First-principles data

crystal & space group & system & functional & remark & result & measured \\
\hline
rhombohedral SrNi$_{12}$Si$_{6}$ & No. 166 & - & r2SCAN & - & unscreened free-carrier plasma energy ħω_p 2.90 eV; minimum unscreened plasma energy over polarizations 2.72 eV; position of the lowest plasmon resonance 17.51 eV; plasmonic quality factor −ε$_{1}$/ε$_{2}$ at 633 nm 0.15; α$_{s}$ (opaque sample) 44 %; visible light transmittance of a 10 nm film 32 % & - \\
monoclinic NaBr·2H$_{2}$O & No. 14 & free holes & HSE06 + SOC & The holes are so heavy that they may hop rather than move in bands, which the calculation assumes & thermoelectric power (TEP) at 900 K with doping of 1e+18 per cubic centimetre 833 uV/K; thermoelectric power (TEP) at 900 K with doping of 1e+19 per cubic centimetre 635 uV/K; thermoelectric power (TEP) at 900 K with doping of 1e+20 per cubic centimetre 437 uV/K; thermoelectric power (TEP) at 900 K with doping of 1e+21 per cubic centimetre 239 uV/K & - \\
tetragonal Ti$_{4}$MoCu$_{3}$ & No. 99 & - & PBEsol & - & formation energy 0.00 eV/atom & - \\
tetragonal Gd$_{2}$Cu$_{2}$In & No. 127 & - & r2SCAN & - & cell volume per atom 21.6 A^3/atom & - \\
Cs2KFeF6 & Fm-3m & - & HSE06 & - & size of the largest magnetic moment inside any iron atomic sphere 4.13 μB & - \\
brannerite-type ZnV$_{2}$O$_{6}$ & No. 12 & F$_{O}$, 4i site at (0.35, 0, 0.89), under the growth conditions most favorable for the defect & r2SCAN with HSE06 band edges & - & energy of defect formation with the Fermi level at the gap centre -0.18 eV & - \\
LiMgPtSn & F-43m & - & r2SCAN & - & cell volume per atom 16.7 A^3/atom & volume 16.36 Å³/atom (diffraction) \\
rhombohedral CuSnTe$_{2}$ & No. 166 & - & rSCAN & - & cell volume per atom 25.3 A^3/atom & - \\
BiScTeO6 & P-31c & - & r2SCAN & - & modulus of the scandium nuclear quadrupole coupling e²Qq/h 16.8 MHz; highest Sc NQR frequency 3.60 MHz; V$_{zz}$(Te) 2.20 ×10²¹ V/m²; η$_{Q}$(Te) 0.00; V$_{zz}$(O) 10.8 ×10²¹ V/m²; η$_{Q}$(O) 0.44 & - \\
Sr₄AuN₂ & Cmcm & - & r2SCAN+rVV10 & - & calculated VBM–CBM gap 0.00 eV & - \\
Cs2Ti2S9 & R3 & - & r2SCAN+rVV10 & - & n(Cs 5p) per atom summed over filled states 6.0; Cs 5p-band center vs. VBM (occupied states) -7.86 eV; n(Ti 3d) per atom summed over filled states 2.7; Ti 3d-band center vs. VBM (occupied states) -2.52 eV; n(S 3p) per atom summed over filled states 4.5; S 3p-band center vs. VBM (occupied states) -2.90 eV & - \\
monoclinic Ti$_{6}$Sn$_{2}$ON & No. 12 & - & r2SCAN & - & formation energy -1.16 eV/atom & - \\